With a Pourbaix diagram (r2SCAN, with tabulated energies of ions and oxides), we obtain for Fe4AlGe (space group C2/m) (pH: 7) an aqueous decomposition free energy ΔG_pbx at 0 V and pH 7 of 1.07 eV per atom, a mole fraction of constituent elements other than O and H leached or evolved as gas at 0 V, pH 7 of 75 % and a V(O-containing solid products)/V(parent) at pH 7, E = 0 V of 0.7.